Calculated properties

## P21/m TaS3(10-1) on Fm-3m Pt(110)
r2SCAN+rVV10 results
work of separation W_sep: 1.41 J/m2
shortest film–substrate distance: 2.13 angstrom
ΔΦ (TaS3 relative to Pt): -0.539 eV

## Ba3Lu4O9 (space group R3)
r2SCAN, from the elastic constants results
polycrystalline longitudinal sound velocity: 4.94 km/s
transverse elastic wave velocity v_t of the polycrystalline material: 2.68 km/s
Debye temperature θ_D calculated from elastic constants: 350 K

## ScRuPdIn (space group F-43m, #216)
r²SCAN results
average Sc Bader charge: 1.58 e
average Ru Bader charge: -0.99 e
average Pd Bader charge: -0.94 e
average In Bader charge: 0.36 e

## Sc6GaAs2S3 (space group C2/m, #12)
r²SCAN results
single-crystal elastic constant C11: 192 GPa
single-crystal elastic constant C12: 37.7 GPa
single-crystal elastic constant C13: 35.9 GPa
single-crystal elastic constant C22: 160 GPa
single-crystal elastic constant C23: 75.9 GPa
single-crystal elastic constant C33: 165 GPa

## RbFeF4 (space group P4/mbm, #127)
r2SCAN+U results
volume: 15.4 Å³/atom
lab value: RbFeF4 (Pbcm): volume = 15.10 Å³/atom (diffraction)

## a-Si0.87B0.13O1.16N0.52
r2SCAN+rVV10 results
remark: a learned potential made the glass; the cells have voids
longitudinal sound velocity: 7.06 km/s
transverse speed of sound: 4.10 km/s

## ThTi2O6 (space group C2/c, #15)
r²SCAN results
maximum polar LO phonon wavenumber: 815 cm-1

## Y2N (space group R-3m, #166)
r2SCAN+rVV10 results
minimum Y–N interatomic distance: 2.42 angstrom